| Formula | Symmetry | Functional | Bulk modulus K [GPa] | experimental value |
|---|---|---|---|---|
| monoclinic Sc4SiSeS2 | P2/m, No. 10 | DFT (r2SCAN) | 91 | - |
| monoclinic Ca8Mg2Ag | C2/m, No. 12 | DFT (r2SCAN) | 22 | - |
| trigonal ordered Rb0.5Na2.5As | P3m1, No. 156 | DFT-PBEsol | 17 | - |
| Mo2AsP | Imm2 | DFT (r2SCAN) | 212 | - |
| cubic perovskite potassium cadmium trifluoride | - | DFT (r2SCAN) | 66 | - |
| Ti5Al2C3 MAX phase | - | DFT (r2SCAN) | 159 | - |
| Nb8Pd | I4/mmm | DFT (r2SCAN) | 184 | - |
| Al4Ge | I4/m | MACE-MPA-0 (machine-learned potential) | 73 | - |
| eta-MgZn2 | P6_3/mmc, No. 194 | r²SCAN+rVV10 | 78 | bulk modulus 60.2 GPa (single crystal, Hill average of measured single-crystal elastic constants) |
| tetragonal Rh2VGe | I4/mmm, No. 139 | DFT (r2SCAN) | 226 | - |
| hexagonal CaPt6Ga4 | P-6m2, No. 187 | DFT (r2SCAN) | 171 | - |
| rhombohedral ordered YSb0.5P0.5 | R-3m, No. 166 | r²SCAN+rVV10 | 78 | - |